Crystal & Symmetry & System & observed & Method & Result \\
\hline
10H-ZnS & P63mc & +2.25% shear strain between [11-20] and [1-100] & unstrained ZnS (phase not stated): electron mass 0.28 m_e (300 K) & DFT (r2SCAN) & electron effective mass 0.20 m_0 \\
CrAg2F6 & P-1, #2 & - & - & hybrid DFT (HSE06) & maximum absolute local magnetic moment on Cr (atomic-sphere integration) 1.70 Bohr magnetons \\
SnTiY & P4/nmm, #129 & - & - & DFT (r2SCAN) & bulk modulus K 81 GPa \\
GaBiSe2 & R-3m, #166 & - & - & r2SCAN+rVV10, from the Fermi surface & mean intraband plasma frequency 4.51 eV \\
ZrSc2N3 & Immm, #71 & pH: 7 & - & a Pourbaix diagram (r2SCAN, with tabulated energies of ions and oxides) & ΔG_pbx (pH 7, 1.23 V) 3.39 eV atom⁻¹; dissolved plus gaseous atom fraction on an O- and H-free basis (pH = 7, E = 1.23 V) 50 %; volume ratio of oxygen-containing solid products to the parent phase at pH 7 and 1.23 V 1.4 \\
Sn4Ca2Se5S & Cmmm, #65 & - & - & DFT (r2SCAN) & average volume per atom 26.6 Å3/atom \\
TlLi2NaI4 & I-42m, #121 & - & - & r2SCAN+rVV10 shifted to the HSE06 gap & ordinary refractive index at 589 nm 1.90; c-axis refractive index at 589 nm 1.93 \\
AlZnPS & P3m1, #156 & Cu_Zn defect & - & the study of a defect (r2SCAN, against HSE06's band edges, with one trapped carrier's self-interaction removed) & E_f(defect) at E_F = (E_V + E_C)/2 for the most favorable chemical potentials 0.41 eV \\